Free holes in LiNbO3-type PbZnO3 was studied in HSE06 with spin–orbit coupling, where its maximum PF/τ at 300 K equals 25 ×10¹⁰ W/(m K² s), its maximum PF/τ at 600 K equals 36 ×10¹⁰ W/(m K² s) and its maximum PF/τ at 900 K equals 39 ×10¹⁰ W/(m K² s).

hexagonal Y2Pd6P3 [P-62m, hexagonal] was studied in r2SCAN meta-GGA, where its mean atomic volume equals 17 Å³ per atom.

When unstrained TiTe2 (P-3m1) is measured, the band gap is 0 eV (metallic, no gap). hexagonal TiTe2 [P6_3mc, hexagonal] ((0001)-plane biaxial strain: +4.5%, cell clamped out of plane) was studied in r2SCAN+D3(BJ), where its calculated VBM–CBM gap equals 0.0 eV.

orthorhombic Sr3Sn2Ge2 [Immm, orthorhombic] was studied in r2SCAN meta-GGA, where its Sr 4d contribution to N(E_F) in states per eV per Sr atom equals 0.37, its Sn 5s contribution to N(E_F) in states per eV per Sn atom equals 0.038, its Sn 5p contribution to N(E_F) in states per eV per Sn atom equals 0.31, its Ge 4s contribution to N(E_F) in states per eV per Ge atom equals 0.096 and its Ge 4p contribution to N(E_F) in states per eV per Ge atom equals 0.39.

Within r2SCAN with spin–orbit coupling, holes in Sr3SnSe4 [P4/mmm] (remark: The undoped crystal's own electrons and holes change the coefficient by 10 μV/K or more up to 10¹⁸ per cm³ at 900 K, and the second set's often at heavier doping and lower temperature too. Those values hang on the gap, and on giving electrons and holes the same relaxation time. r2SCAN usually makes a gap too narrow. HSE06 gives these bands a gap of 0.96 eV) is found to have a thermopower at 900 K for a doping level of 1e+18 cm⁻³ of 352 uV/K, a thermopower at 900 K for a doping level of 1e+19 cm⁻³ of 318 uV/K and a thermopower at 900 K for a doping level of 1e+20 cm⁻³ of 134 uV/K.

Within r2SCAN and r2SCAN+rVV10, orthorhombic Ba2SnS4 [Ama2, orthorhombic] (remark: signs depend on the cell's orientation) is found to have an ionic contribution to the Pockels coefficient r42 of 0.66 pm/V, an ionic contribution to the Pockels coefficient r13 of -0.81 pm/V, an ionic contribution to the Pockels coefficient r23 of 0.26 pm/V, an ionic contribution to the Pockels coefficient r51 of -0.27 pm/V and an ionic contribution to the Pockels coefficient r33 of 0.70 pm/V.

Within r2SCAN meta-GGA, trigonal LaScGa2Al2 [P-3m1, trigonal] is found to have an electron occupation of the 5d subshell per lanthanum atom of 2.4, a barycentre of the filled part of the La 5d band referenced to the Fermi energy of -1.90 eV, an electron occupation of the 4f subshell per lanthanum atom of 0.1, a barycentre of the filled part of the La 4f band referenced to the Fermi energy of -1.60 eV, an electron occupation of the 3d subshell per scandium atom of 1.9 and a barycentre of the filled part of the Sc 3d band referenced to the Fermi energy of -2.04 eV.

N on S's site in Mg2CdS3 [Fdd2] (site 16b at 0.0 0.25 0.37, in the growth that favours it most) was studied in r2SCAN with HSE06 band edges, where its defect formation enthalpy with the Fermi energy at midgap equals 2.62 eV.